Computed values

tetragonal Cu₂PdSiTe₄ (space group I-42m) by r²SCAN+rVV10 -> atomic volume 25.7 Å³ per atom
trigonal CaMg₂Sb₂O₈ (space group P-3) by hybrid DFT (HSE06) -> atomic volume 16.2 Å³ per atom
hexagonal In₂TeSe (space group P6₃mc) by vdW-DF2 -> atomic volume 38.3 Å³ per atom
rhombohedral USn (space group R-3m), +0.8% [0001] uniaxial strain by hybrid DFT (HSE06) (remark: doubtful: it relaxed to a cell whose proportions differ from the given one's by over 8%) -> atomic volume 25.9 Å³ per atom
tetragonal Mg₂NiF₆ (space group P4₂/mnm) by r²SCAN+U -> atomic volume 10.9 Å³ per atom
ThCoH2 (space group P63/mmc) by DFT (r2SCAN) -> atomic volume 13.0 Å³ per atom
LuGaO3 (space group R-3c) by WC -> atomic volume 10.9 Å³ per atom
CaH4As2O8 (space group P-1) by DFT (r2SCAN) -> atomic volume 10.9 Å³ per atom; vs measured: volume 10.99 Å³/atom (diffraction)
tetragonal La₅TiSe₄ (space group I4/m) by hybrid DFT (HSE06) -> atomic volume 29.5 Å³ per atom
monoclinic Mg₃Cd₂Zn₃O₈ (space group Cm), external pressure of 3 GPa by WC -> atomic volume 12.7 Å³ per atom
In7N2P4As (space group R3m) by DFT (PBEsol) -> atomic volume 22.8 Å³ per atom
chalcopyrite silver aluminum diselenide by WC -> atomic volume 24.1 Å³ per atom; vs measured: volume 23.83 Å³/atom (diffraction)